The element aluminum (Al) has a first electron affinity of 0.43 eV.

The first electron affinity of palladium (Pd) is 0.56 eV.

The first electron affinity of neon (Ne) is not positive, as its atom forms no stable anion.

What is the first electron affinity of zinc (Zn)? It is zero or negative, since the atom doesn't bind an extra electron.

The measured first electron affinity of cesium (Cs) is 0.47 eV.

For astatine (At), the first electron affinity is 2.42 eV.

The first electron affinity of lanthanum (La) is 0.56 eV.

In the gas phase, ruthenium (Ru) has a first electron affinity of 1.05 eV as a free atom.

The element gold (Au) has a first electron affinity of 2.31 eV.

Tables give the first electron affinity of iodine (I) as 3.06 eV.